Computed values

[DFT (r2SCAN)] Ba2Ti4O9F2 (C2/m): Cv (T = 50 K) = 49 J/(mol K), Cv (T = 100 K) = 139 J/(mol K), Cv (T = 200 K) = 269 J/(mol K), Cv (T = 298 K) = 333 J/(mol K), Cv (T = 600 K) = 396 J/(mol K), Cv (T = 1000 K) = 413 J/(mol K)
[DFT (r2SCAN)] Mg4P6N12Te (I-43m, #217): Cv (T = 50 K) = 32 J/(mol K), Cv (T = 100 K) = 106 J/(mol K), Cv (T = 200 K) = 242 J/(mol K), Cv (T = 298 K) = 338 J/(mol K), Cv (T = 600 K) = 481 J/(mol K), Cv (T = 1000 K) = 536 J/(mol K)
[r²SCAN+rVV10] 1T-ZrTe2 (P-3m1): Cv (T = 50 K) = 35.4 J/(mol K), Cv (T = 100 K) = 59.4 J/(mol K), Cv (T = 200 K) = 70.2 J/(mol K), Cv (T = 298 K) = 72.6 J/(mol K), Cv (T = 600 K) = 74.4 J/(mol K), Cv (T = 1000 K) = 74.7 J/(mol K) [measured: heat capacity 74.1 J/(mol K) (298.15 K, low-temperature calorimetry)]
[r²SCAN+rVV10] AgMgGaSe3 (Cm): Cv (T = 50 K) = 55.2 J/(mol K), Cv (T = 100 K) = 98.4 J/(mol K), Cv (T = 200 K) = 131.4 J/(mol K), Cv (T = 298 K) = 141.0 J/(mol K), Cv (T = 600 K) = 147.6 J/(mol K), Cv (T = 1000 K) = 148.8 J/(mol K)
[r²SCAN+U] bismuth nickelate (BiNiO3) (R3, #146): Cv (T = 50 K) = 18.0 J/(mol K), Cv (T = 100 K) = 45.0 J/(mol K), Cv (T = 200 K) = 84.5 J/(mol K), Cv (T = 298 K) = 102.5 J/(mol K), Cv (T = 600 K) = 118.5 J/(mol K), Cv (T = 1000 K) = 122.5 J/(mol K)
[r²SCAN+U] MnZrSnO6 (P42nm, #102): Cv (T = 50 K) = 17.1 J/(mol K), Cv (T = 100 K) = 57.6 J/(mol K), Cv (T = 200 K) = 126.9 J/(mol K), Cv (T = 298 K) = 166.5 J/(mol K), Cv (T = 600 K) = 206.1 J/(mol K), Cv (T = 1000 K) = 217.8 J/(mol K)
[r²SCAN+U] SrCaCoF7 (Pnma, #62): Cv (T = 50 K) = 45 J/(mol K), Cv (T = 100 K) = 111 J/(mol K), Cv (T = 200 K) = 186 J/(mol K), Cv (T = 298 K) = 215 J/(mol K), Cv (T = 600 K) = 240 J/(mol K), Cv (T = 1000 K) = 246 J/(mol K)
[r²SCAN+rVV10] Ba2SrCaTe4 (P2/m, #10): Cv (T = 50 K) = 112.0 J/(mol K), Cv (T = 100 K) = 168.8 J/(mol K), Cv (T = 200 K) = 191.2 J/(mol K), Cv (T = 298 K) = 196.0 J/(mol K), Cv (T = 600 K) = 198.4 J/(mol K), Cv (T = 1000 K) = 199.2 J/(mol K)
[r²SCAN+rVV10] C10H10MnN8O6 (P-1, #2): Cv (T = 50 K) = 70 J/(mol K), Cv (T = 100 K) = 150 J/(mol K), Cv (T = 200 K) = 262 J/(mol K), Cv (T = 298 K) = 364 J/(mol K), Cv (T = 600 K) = 581 J/(mol K), Cv (T = 1000 K) = 710 J/(mol K)
[r²SCAN+U] Cs4CdNi3F12 (R-3m, #166): Cv (T = 50 K) = 134 J/(mol K), Cv (T = 100 K) = 270 J/(mol K), Cv (T = 200 K) = 402 J/(mol K), Cv (T = 298 K) = 448 J/(mol K), Cv (T = 600 K) = 486 J/(mol K), Cv (T = 1000 K) = 494 J/(mol K)
[DFT (r2SCAN)] Hf4Co7Ge6 (Im-3m, #229): Cv (T = 50 K) = 90 J/(mol K), Cv (T = 100 K) = 240 J/(mol K), Cv (T = 200 K) = 360 J/(mol K), Cv (T = 298 K) = 393 J/(mol K), Cv (T = 600 K) = 416 J/(mol K), Cv (T = 1000 K) = 422 J/(mol K)
[DFT (r2SCAN)] sodium tetrahydroxozincate (Na2Zn(OH)4) (P21/c, #14): Cv (T = 50 K) = 33 J/(mol K), Cv (T = 100 K) = 84 J/(mol K), Cv (T = 200 K) = 144 J/(mol K), Cv (T = 298 K) = 176 J/(mol K), Cv (T = 600 K) = 218 J/(mol K), Cv (T = 1000 K) = 236 J/(mol K)
[DFT (r2SCAN)] CsNaHfO3 (Cmcm, #63): Cv (T = 50 K) = 36.6 J/(mol K), Cv (T = 100 K) = 71.4 J/(mol K), Cv (T = 200 K) = 108.6 J/(mol K), Cv (T = 298 K) = 125.4 J/(mol K), Cv (T = 600 K) = 142.2 J/(mol K), Cv (T = 1000 K) = 147.0 J/(mol K)
[r²SCAN+rVV10] AgCu2TaSe4 (P-42m, #111): Cv (T = 50 K) = 72.0 J/(mol K), Cv (T = 100 K) = 136.0 J/(mol K), Cv (T = 200 K) = 178.4 J/(mol K), Cv (T = 298 K) = 189.6 J/(mol K), Cv (T = 600 K) = 196.8 J/(mol K), Cv (T = 1000 K) = 198.4 J/(mol K)
[DFT (r2SCAN)] LaPN2 (C2/c, #15): Cv (T = 50 K) = 17.6 J/(mol K), Cv (T = 100 K) = 42.0 J/(mol K), Cv (T = 200 K) = 66.0 J/(mol K), Cv (T = 298 K) = 76.8 J/(mol K), Cv (T = 600 K) = 91.2 J/(mol K), Cv (T = 1000 K) = 96.4 J/(mol K)
[DFT (r2SCAN)] pyrite-type tin dioxide (SnO2): Cv (T = 50 K) = 6.6 J/(mol K), Cv (T = 100 K) = 20.7 J/(mol K), Cv (T = 200 K) = 42.6 J/(mol K), Cv (T = 298 K) = 55.5 J/(mol K), Cv (T = 600 K) = 68.7 J/(mol K), Cv (T = 1000 K) = 72.6 J/(mol K) [measured: SnO2 (tetragonal, P42/mnm): heat capacity 52.6 J/(mol K) (298 K)]
[DFT (r2SCAN)] Zr2Co2In (P4/mbm, #127): Cv (T = 50 K) = 35.5 J/(mol K), Cv (T = 100 K) = 83.0 J/(mol K), Cv (T = 200 K) = 111.5 J/(mol K), Cv (T = 298 K) = 118.5 J/(mol K), Cv (T = 600 K) = 123.0 J/(mol K), Cv (T = 1000 K) = 124.0 J/(mol K)
[DFT (r2SCAN)] Sb2(PO4)3 (R-3, #148): Cv (T = 50 K) = 48 J/(mol K), Cv (T = 100 K) = 116 J/(mol K), Cv (T = 200 K) = 214 J/(mol K), Cv (T = 298 K) = 277 J/(mol K), Cv (T = 600 K) = 366 J/(mol K), Cv (T = 1000 K) = 400 J/(mol K)
[DFT (r2SCAN)] LiCdPO4 (Pna21, #33): Cv (T = 50 K) = 21.7 J/(mol K), Cv (T = 100 K) = 54.6 J/(mol K), Cv (T = 200 K) = 97.3 J/(mol K), Cv (T = 298 K) = 121.8 J/(mol K), Cv (T = 600 K) = 154.7 J/(mol K), Cv (T = 1000 K) = 166.6 J/(mol K)
[r²SCAN+rVV10] ZrSnSeS3 (Pmn21, #31): Cv (T = 50 K) = 41.4 J/(mol K), Cv (T = 100 K) = 86.4 J/(mol K), Cv (T = 200 K) = 126.6 J/(mol K), Cv (T = 298 K) = 138.6 J/(mol K), Cv (T = 600 K) = 146.4 J/(mol K), Cv (T = 1000 K) = 148.8 J/(mol K)
[r²SCAN+rVV10] GeSiTe3 (P-31m, #162): Cv (T = 50 K) = 59.0 J/(mol K), Cv (T = 100 K) = 90.5 J/(mol K), Cv (T = 200 K) = 111.0 J/(mol K), Cv (T = 298 K) = 117.5 J/(mol K), Cv (T = 600 K) = 123.0 J/(mol K), Cv (T = 1000 K) = 124.0 J/(mol K)
[r²SCAN+rVV10] H (Pa-3) (remark: At 298 K the displacement of H is too large for harmonic theory to hold): Cv (T = 50 K) = 0.65 k_B per atom, Cv (T = 100 K) = 1.66 k_B per atom, Cv (T = 200 K) = 2.24 k_B per atom, Cv (T = 298 K) = 2.38 k_B per atom, Cv (T = 600 K) = 2.47 k_B per atom, Cv (T = 1000 K) = 2.53 k_B per atom
[DFT (r2SCAN)] BaTeF6 (Fdd2): Cv (T = 50 K) = 55.2 J/(mol K), Cv (T = 100 K) = 101.6 J/(mol K), Cv (T = 200 K) = 152.0 J/(mol K), Cv (T = 298 K) = 172.8 J/(mol K), Cv (T = 600 K) = 192.0 J/(mol K), Cv (T = 1000 K) = 196.8 J/(mol K)
[DFT (r2SCAN)] Na2SeO4 (Fddd): Cv (T = 50 K) = 31.5 J/(mol K), Cv (T = 100 K) = 72.1 J/(mol K), Cv (T = 200 K) = 114.1 J/(mol K), Cv (T = 298 K) = 134.4 J/(mol K), Cv (T = 600 K) = 160.3 J/(mol K), Cv (T = 1000 K) = 168.7 J/(mol K)
[DFT (r2SCAN)] TiMnRhSi (F-43m, #216): Cv (T = 50 K) = 8.0 J/(mol K), Cv (T = 100 K) = 38.0 J/(mol K), Cv (T = 200 K) = 74.8 J/(mol K), Cv (T = 298 K) = 87.2 J/(mol K), Cv (T = 600 K) = 96.4 J/(mol K), Cv (T = 1000 K) = 98.4 J/(mol K)
[r²SCAN+rVV10] CdBeTe2 (Pmc21, #26): Cv (T = 50 K) = 38.8 J/(mol K), Cv (T = 100 K) = 63.2 J/(mol K), Cv (T = 200 K) = 83.2 J/(mol K), Cv (T = 298 K) = 91.2 J/(mol K), Cv (T = 600 K) = 97.2 J/(mol K), Cv (T = 1000 K) = 98.8 J/(mol K)
[r²SCAN+rVV10] trizinc diantimonide (Zn3Sb2) (C2/m, #12): Cv (T = 50 K) = 58.5 J/(mol K), Cv (T = 100 K) = 94.5 J/(mol K), Cv (T = 200 K) = 115.0 J/(mol K), Cv (T = 298 K) = 120.0 J/(mol K), Cv (T = 600 K) = 123.5 J/(mol K), Cv (T = 1000 K) = 124.5 J/(mol K)
[DFT (r2SCAN)] Lu2Si2O7 (P21/c): Cv (T = 50 K) = 31 J/(mol K), Cv (T = 100 K) = 77 J/(mol K), Cv (T = 200 K) = 145 J/(mol K), Cv (T = 298 K) = 187 J/(mol K), Cv (T = 600 K) = 242 J/(mol K), Cv (T = 1000 K) = 262 J/(mol K)
[r²SCAN+rVV10] La2AgAlTe5 (Cmc21): Cv (T = 50 K) = 120.6 J/(mol K), Cv (T = 100 K) = 179.1 J/(mol K), Cv (T = 200 K) = 209.7 J/(mol K), Cv (T = 298 K) = 216.9 J/(mol K), Cv (T = 600 K) = 222.3 J/(mol K), Cv (T = 1000 K) = 224.1 J/(mol K)
[DFT (r2SCAN)] LiGaAs2O7 (C2, #5): Cv (T = 50 K) = 29 J/(mol K), Cv (T = 100 K) = 80 J/(mol K), Cv (T = 200 K) = 155 J/(mol K), Cv (T = 298 K) = 196 J/(mol K), Cv (T = 600 K) = 246 J/(mol K), Cv (T = 1000 K) = 263 J/(mol K)
[DFT (r2SCAN)] praseodymium scandate (PrScO3) (Pnma, #62): Cv (T = 50 K) = 15.0 J/(mol K), Cv (T = 100 K) = 40.5 J/(mol K), Cv (T = 200 K) = 80.5 J/(mol K), Cv (T = 298 K) = 100.0 J/(mol K), Cv (T = 600 K) = 117.5 J/(mol K), Cv (T = 1000 K) = 122.0 J/(mol K)
[DFT (r2SCAN)] cubic zirconium tungstate (ZrW2O8) (P213, #198): Cv (T = 50 K) = 51 J/(mol K), Cv (T = 100 K) = 106 J/(mol K), Cv (T = 200 K) = 172 J/(mol K), Cv (T = 298 K) = 205 J/(mol K), Cv (T = 600 K) = 249 J/(mol K), Cv (T = 1000 K) = 264 J/(mol K) [measured: heat capacity 207 J/(mol K) (298.15 K, calorimetry)]